| formula | space group | system | method | calculated band gap E_g [eV] | expt. |
|---|---|---|---|---|---|
| Tl3Ba2NpS6 | C2/m | - | DFT-HSE06 | 1.44 | - |
| AsBeK2PRb2 | R3m, rhombohedral | under uniaxial strain of -3% in the [11-20] direction | WC | 0.81 | - |
| CuLa3Se7Sn | P6_3, hexagonal | - | r²SCANh | 2.24 | - |
| ZrI2 | P-3m1 | - | OFR2 | 0.00 | ZrI2 (α (β-MoTe2 type), P21/m): band gap 0.1 eV (approximate, electrical) |
| CaSiSr | P4/nmm, tetragonal | - | DFT-HSE06 | 0.85 | - |
| Ti2TeSe | P21/c | - | DFT-HSE06 | 0.44 | - |
| ordered SrTe0.5S0.5 | P4/mmm, tetragonal | - | DFT-HSE06 | 2.72 | - |
| AuBaPuTe3 | Cmcm, orthorhombic | - | DFT-HSE06 | 1.04 | - |
| LaGdTa2O8 | P-1 | 2 + 2 superlattice | DFT-HSE06 | 5.50 | - |
| Ga3AlSe4 | P63mc | - | r²SCAN+rVV10 | 1.45 | - |
| EuF8O2V2 | P-1, triclinic | - | r²SCAN+rVV10 | 0.00 | - |
| AlF6Rh | R-3, rhombohedral | - | DFT-HSE06 | 4.15 | - |
| Br2NbS2 | P-1, triclinic | - | HSE06+D3(BJ) | 2.41 | - |
| ceria (ceric oxide) | Fm-3m, cubic | - | PBE0 | 4.39 | band gap 3.2 eV (fluorite, single crystal, UV-visible absorption) |
| In5GaSe6 | Cm | - | N12-SX | 1.32 | - |
| titanium(IV) oxide | - | slab model of the (001) surface, roughly 7 Å in thickness, outermost Ti sites occupied by V | DFT-PBEsol | 0.23 | - |